The first ionization energy of indium is 5.79 eV.

The measured first ionization energy of tin is 7.34 eV.

The element antimony has a first ionization energy of 8.61 eV.

What is the first ionization energy of tellurium? It is 9.01 eV.